Calculated properties

Task: estimate the r2SCAN result for Au₃Pd₃Sc in R-3.
Answer: calculated band gap in the presence of spin-orbit coupling 0.00 eV

Q: What does r2SCAN give for AuRh₆Sc₅ in Immm?
A: The σ_abs/V for a small spherical nanoparticle in water at λ = 400–700 nm is 17 μm²/μm³ and the σ_abs/V for a small spherical nanoparticle in water at λ = 700–1350 nm is 5.0 μm²/μm³.

Task: estimate the r²SCAN+U result for CrV(PO4)2F2 in P-1.
Answer: electric field gradient V_zz at Cr 6.46 ×10²¹ V/m², asymmetry parameter of the electric field gradient at Cr 0.14, abs(C_Q) for Cr 23.4 MHz, max. NQR freq. (Cr) 11.8 MHz, electric field gradient V_zz at V 8.16 ×10²¹ V/m² and asymmetry parameter of the electric field gradient at V 0.19

Task: estimate the r2SCAN result for CuLaP in P-6m2.
Answer: unscreened Drude plasma energy 3.20 eV, lowest of the three principal unscreened plasma energies 2.84 eV, lowest plasmon frequency 0.72 eV, interband transition threshold 0.68 eV, width of the transparency window above the plasmon 0.00 eV and total solar absorptance of an opaque surface 58 %

Q: What does r²SCAN+rVV10 give for TaCs₂SBr₅ in I4mm?
A: The calculated energy gap is 2.06 eV.

Task: estimate the r²SCAN+U+rVV10 result for Mn₂BaCsI₈ in P-3.
Answer: formation energy from the elements -1.13 eV atom⁻¹

Task: estimate the HSE06 result for PdHf₂H₂ in I4/mmm.
Answer: average DOS within approximately ±0.2 eV of the Fermi level 0.583 states/eV per atom

Task: estimate the GW (G₀W₀@PBEsol) result for Zn5SSe4 in R3m (+1.2% biaxial strain in the (11-20) plane).
Answer: calculated energy gap 2.30 eV
In the lab, ZnS0.2Se0.8 (P63mc) shows a band gap of 2.84 eV (nanostructure, UV-vis absorption edge).